{"formula": "O1-nickel(IV) oxide", "case": "+3% shear strain between [11-20] and [0001]", "xc": "MACE-MPA-0+D3(BJ) (machine-learned potential)", "remark": "doubtful: it relaxed to a cell whose proportions differ from the given one's by over 8%", "lowest optical-branch frequency at the BZ center (negative for an imaginary mode) [cm^-1]": 433.6}
{"formula": "HfTa2Se6", "sg": "C2/m", "xc": "r2SCAN+rVV10", "energy cost of exfoliation per unit area (ΔE_exf) [meV Å⁻²]": 22.6, "E_exf [meV per atom]": 83, "exfoliation energy for a more favorable stacking order [meV Å⁻²]": 23.1, "density of states D(EF) of the free-standing layer [per eV per atom]": 0.52, "Φ_monolayer [eV]": 5.02}
{"formula": "tetragonal MgGa2SiN4", "sg": "I-42m", "xc": "G0W0 with spin-orbit coupling", "calculated energy band gap [eV]": 4.63}
{"formula": "monoclinic Ba2LaZrO6", "sg": "C2/m", "case": "at 12 GPa", "xc": "optB88-vdW", "electronic density of states near the Fermi level (within about 0.2 eV) [states/eV per atom]": 0.791}
{"formula": "β-dimagnesium silicide", "case": "-1% biaxial strain in the (111) plane", "xc": "PBEsol", "cell volume per atom [Å^3/atom]": 20.8, "measured": "unstrained Mg2Si (Fm-3m): volume = 21.22 Å³/atom (diffraction)"}
{"formula": "tetragonal Au2In2BiSb", "sg": "P-4m2", "xc": "r2SCAN+SOC", "electronic density of states near the Fermi level (within about 0.2 eV) [states/eV per atom]": 0.364}
{"formula": "tetragonal TiCo2Al3", "sg": "P4/mmm", "case": "Zn dopant on an Al site (Zn_{Al}) (8-fold site), 1 in 12", "xc": "r2SCAN+SOC", "electronic density of states near the Fermi level (within about 0.4 eV) [states/eV per atom]": 0.550}
{"formula": "hexagonal K6AsBi", "sg": "P-6m2", "xc": "PBEsol", "formation energy [eV/atom]": -0.35}